Compound	Space group	System	Functional	Remark	Result	measured
zinc-blende InP	-	-	a photovoltaic cell's simulation (drift-diffusion, with HSE06's gap and AMSET on r²SCAN's bands)	-	η_cell under solar irradiation 18.6 %; FF (solar illumination) 77 %; short-circuit responsivity under the solar spectrum 339 mA/W; open-circuit voltage under solar illumination 0.71 V	-
Y5ScP6	C2/m	-	r²SCAN	-	elastic constant C46 16.9 GPa	-
KRhNpSe3 (potassium rhodium neptunium selenide)	P21/m	-	r²SCAN+rVV10	-	mean Bader charge on potassium atoms 0.81 e; mean Bader charge on rhodium atoms 0.04 e; mean Bader charge on neptunium atoms 1.79 e; mean Bader charge on selenium atoms -0.88 e	-
amorphous As29S71	-	-	r²SCAN with HSE06's shift	a learned potential made the glass	index of refraction at 1550 nm 2.326	-
betaII-VLi3O4	-	-	HSE	-	calculated band gap 5.74 eV	optical gap = 3.87 eV (single crystal, UV-visible transmission edge)
Ho6Co2Ga	Immm	-	r²SCAN	-	largest local spin moment inside an atomic sphere, neglecting 4f moments 0.91 Bohr magnetons	-
Ti6C3N2	C2/m	-	GFN1-xTB (tight binding)	-	V/N 10.4 Å³ per atom	-
InCu2BS4	I-4	CB electrons	HSE06 + SOC	-	maximum power factor divided by relaxation time at 300 K 2.9 ×10¹⁰ W/(m K² s); maximum power factor divided by relaxation time at 600 K 9.3 ×10¹⁰ W/(m K² s); maximum power factor divided by relaxation time at 900 K 17 ×10¹⁰ W/(m K² s)	-
Y4Ag3Zn intermetallic	Pmm2	-	r²SCAN	-	formation energy from the elements -0.30 eV atom⁻¹	-
Sr3NiO	Pm-3m	-	HSE	-	electronic DOS in a window of about ±0.2 eV centered on the Fermi energy 0.380 states/eV per atom	-
Dy2OS2	P21/c	F atom occupying a S lattice site, Wyckoff position 4e (0.18, 0.63, 0.58), at the chemical potential limit most favorable to the defect	r²SCAN with HSE06 band edges	-	formation energy ΔEf with the Fermi level at the center of the bandgap 0.22 eV	-
PtLa4Te2Se	P2/m	-	r²SCAN+rVV10	-	elastic constant C46 8.6 GPa	-
NaAg2Br3 (sodium silver bromide)	I4/mmm	-	HSE	-	calculated minimum direct energy gap 4.08 eV; calculated band gap in the presence of spin-orbit coupling 2.42 eV	-
Mn3PtO8 (manganese platinum oxide)	R-3m	-	r²SCAN+U+rVV10	-	density of states effective mass for electrons 2.4 m₀; electron effective density of states (Nc) at 300 K 9.5e+19 cm^-3; splitting between the lowest CB and the next like-spin CB 0.17 eV; separation between Ec↑ and Ec↓ 0.78 eV; effective hole mass 2.5 m₀; valence-band density-of-states effective mass 3.9 m₀	-
CaK2IBr3	Cm	[010] axis strained by +3%, remaining dimensions unchanged	GGA-PBEsol	-	strain energy Es 3.201 meV atom⁻¹; uniaxial stress (+ tensile, − compressive) 0.980 GPa	-
Cu2AgPSe4	I-42m	-	r²SCAN	-	electron occupation of the 4d subshell per silver atom 9.9; normalized first moment of the occupied Ag 4d projected density of states about the VBM -3.85 eV; electron occupation of the 3d subshell per copper atom 9.8; normalized first moment of the occupied Cu 3d projected density of states about the VBM -2.07 eV; electron occupation of the 3p subshell per phosphorus atom 3.0; electron occupation of the 4p subshell per selenium atom 4.6	-
CrCo2Al intermetallic	Fm-3m	under biaxial strain of +1% in the (001) plane	PET-OMat-S (machine-learned potential)	-	lowest Γ-point phonon frequency excluding acoustic modes (imaginary reported as negative) 217.6 cm-1	-
ε-InNi(10-10) slab	P6/mmm	spin-paired calculation	r²SCAN	-	workfunction 4.20 eV	-
Zr4ZnGa	P4/mcc	neutral Zr vacancy, 24-atom cell	TM	-	electronic DOS in a window of about ±0.4 eV centered on the Fermi energy 1.119 states/eV per atom	-
Ba2CdS3 (barium cadmium sulfide)	Pnma	-	r²SCAN+rVV10	-	elastic constant C44 25.5 GPa; elastic constant C55 26.6 GPa; elastic constant C66 32.3 GPa	-
CrSiO3	C2/c	-	r²SCAN+U	-	electron effective mass along the b axis 1.9 m₀; electron effective mass me* at 7° from a 2.0 m₀; effective electron mass at 7° to the ab-plane normal 7.7 m₀	-
Ni3Cu2 intermetallic	R-3m	-	r²SCAN	-	calculated band gap 0.00 eV	-
K2MgCdSb2 (potassium magnesium cadmium antimonide)	P-4m2	-	r²SCAN	-	density 3.968 g cm⁻³; mean nearest-neighbour (NN) spacing 3.165 Å; length of lattice vector a 4.807 Å; unit-cell edge length c 8.302 Å; mean distance between the antimony site and the 4 closest atoms 2.948 Å	-
Fd-3m C(110) on I-42d AgInSe2(110)	-	-	r²SCAN+rVV10	-	minimum interfacial distance 1.99 Å	-